{"formula": "indium monoselenide", "sg": "I4/mmm, #139", "xc": "r²SCAN", "average In Bader charge [e]": 0.89, "average Se Bader charge [e]": -0.89}
{"formula": "Sc3AlSi2", "sg": "Immm, #71", "xc": "r²SCAN", "interband ε2 at 0.5 eV": 25, "interband ε2 at 0.75 eV": 25, "interband ε2 at 1 eV": 24, "interband ε2 at 1.25 eV": 19, "interband ε2 at 1.5 eV": 25, "interband ε2 at 2 eV": 15}
{"formula": "ZrZnAl4", "sg": "Cmmm", "xc": "r²SCAN", "unscreened Drude plasma energy [eV]": 4.38, "smallest principal value of unscreened ħω_p [eV]": 3.55, "lowest plasmon energy [eV]": 15.94, "Q_LSP (−ε′/ε″) at 633 nm": 0.02, "solar energy absorption of an opaque layer [%]": 35, "luminous transmittance of a 10 nm thick film [%]": 10}
{"formula": "LiScSb", "sg": "P4/nmm, #129", "xc": "r²SCAN", "ρ [g/cm^3]": 4.59, "E_hull (compound itself excluded from the hull) [meV/atom]": 25, "atomisation energy per atom [eV per atom]": 3.58, "density of states at the Fermi energy [per eV per atom]": 0.46}
{"formula": "VOTe", "sg": "Pmmn, #59", "xc": "r2SCAN+rVV10", "exfoliation energy [meV/Å^2]": 23.2, "exfoliation energy per atom [meV/atom]": 44, "Fermi-level DOS of the isolated layer [per eV per atom]": 0.35, "Φ_monolayer [eV]": 4.86, "single-layer total magnetization [μB per formula unit]": 1.57}
{"formula": "HfZr5N5(20-1) slab", "sg": "C2/m, #12", "case": "top layer Zr3N2, then HfZr2N3 and, on the other side, top layer HfZr2N3, then Zr3N2", "xc": "r²SCAN", "mean specific surface energy [J/m2]": 1.65, "azimuthally averaged mean surface stress (tensile > 0) [N/m]": 3.8}
{"formula": "Zn2TeO5", "sg": "C2/c", "xc": "a photodiode's simulation (drift-diffusion, with HSE06's gap and AMSET on r2SCAN's bands)", "photodetector bandwidth [GHz]": 11.35, "bandwidth × quantum efficiency [GHz]": 11.35, "photocurrent density at saturation [A/cm²]": 1373.9, "QE at 193 nm [%]": 100}
{"formula": "RbUO3Cl", "sg": "P21/m", "case": "+1% uniaxial strain along [100]", "xc": "GGA-PBEsol", "volume [A^3/atom]": 20.9, "expt.": "unstrained RbUO3Cl (P21/m): volume = 20.88 Å³/atom (296 K, diffraction)"}
{"formula": "TlAgB2Br8", "sg": "R-3, #148", "xc": "r2SCAN+rVV10", "number of electrons in occupied 6s states per Tl atom": 2.0, "band center ε_6s − E_VBM of occupied Tl states [eV]": -3.55, "number of electrons in occupied 6p states per Tl atom": 0.8, "number of electrons in occupied 4d states per Ag atom": 9.9, "band center ε_4d − E_VBM of occupied Ag states [eV]": -2.02, "number of electrons in occupied 2p states per B atom": 2.2}
{"formula": "Ti2MoIn", "sg": "P4/mmm, #123", "xc": "r²SCAN", "number of electrons in occupied 3d states per Ti atom": 2.8, "normalized first moment of the occupied Ti 3d projected density of states about EF [eV]": -1.54, "number of electrons in occupied 4d states per Mo atom": 5.4, "normalized first moment of the occupied Mo 4d projected density of states about EF [eV]": -1.82, "number of electrons in occupied 5s states per In atom": 1.1, "normalized first moment of the occupied In 5s projected density of states about EF [eV]": -6.13}
{"formula": "Ni9CuSb2", "sg": "P4/mmm, #123", "xc": "r2SCAN + SOC", "magnetic polarization J (spin only) [T]": 0.12}
{"formula": "Sr5CaAg4Zn2", "sg": "C2/m, #12", "xc": "GGA-PBEsol", "wavenumber of the lowest-lying optical phonon at the Brillouin zone centre (negative if imaginary) [cm-1]": 31.85}
{"formula": "GeSe1.5S0.5", "sg": "Fdd2, #43", "case": "random solid solution", "xc": "HSE", "computed Eg^SOC [eV]": 2.62, "computed Eg^dir [eV]": 2.77, "computed bowing constant of the band gap [eV]": 0.68}
{"formula": "hydroxyl topaz (Al2SiO4(OH)2)", "sg": "Pnma, #62", "xc": "vdW-DF2", "heat of formation [eV per atom]": -2.58}
{"formula": "HfCoSi", "sg": "Pnma, #62", "xc": "r²SCAN", "C11 [GPa]": 325, "C12 [GPa]": 90.9, "C13 [GPa]": 125, "C22 [GPa]": 267, "C23 [GPa]": 158, "C33 [GPa]": 298}
{"formula": "antiperovskite Mg3SbN", "case": "carriers: holes", "xc": "full matrix elements in PBEsol, on HSE06's bands", "full-matrix-element hole mobility [cm²/Vs]": 260}
{"formula": "Rb2Pt3S4", "sg": "Fmmm", "xc": "r2SCAN+rVV10", "mean on-site interatomic force constant (IFC) for Rb [N/m]": 24, "mean on-site interatomic force constant (IFC) for Pt [N/m]": 215, "mean on-site interatomic force constant (IFC) for S [N/m]": 155}
{"formula": "ordered AlAs0.5Sb0.5", "sg": "P-4m2, #115", "case": "under biaxial strain of +1.2% in the (001) plane", "xc": "r²SCAN", "wavenumber of the lowest-lying optical phonon at the Brillouin zone centre (negative if imaginary) [cm-1]": 87.67, "κl,avg (300 K) [W/mK]": 52.74, "lattice thermal conductivity perpendicular to the c axis at 300 K [W/mK]": 56.01, "κL along the c axis at 300 K [W/mK]": 46.19, "κl,avg (300 K, no isotope scattering) [W/mK]": 54.38}
{"formula": "La3RhIn3Ge2", "sg": "P-62m, #189", "xc": "r²SCAN", "bulk elastic modulus [GPa]": 74}
{"formula": "Ga2Al5P4As3", "sg": "R3m, #160", "case": "point defect Si_P (site 3 of 4), 1 out of 16", "xc": "SevenNet-0 (machine-learned potential)", "substitutional energy [eV]": 1.74}
{"formula": "C22H30N12NiO8", "sg": "P-1, #2", "xc": "HSE", "computed energy gap [eV]": 4.13}
{"formula": "Ba3Rh2RuO9", "sg": "R3m", "case": "(0001) surface, ending in half a plane of Rh over Ba and, on the other side, ending in half a plane of Rh over 3 O", "xc": "r²SCAN", "mean specific surface energy [J/m2]": 1.41, "azimuthally averaged mean surface stress (tensile > 0) [N/m]": -0.5}
{"formula": "LaAg2Zn3", "sg": "P6/mmm, #191", "xc": "r²SCAN", "electron-phonon interaction constant λel-ph": 0.59, "share of the total EPC constant due to the three lowest-frequency phonon branches [%]": 35, "critical temperature for superconductivity [K]": 1.5, "superconducting Tc from anisotropic theory [K]": 1.8, "McMillan Tc [K]": 1.7, "Allen–Dynes Tc [K]": 1.7}
{"formula": "Sr2LaTa3O11", "sg": "Immm, #71", "xc": "HSE", "computed energy gap [eV]": 4.62}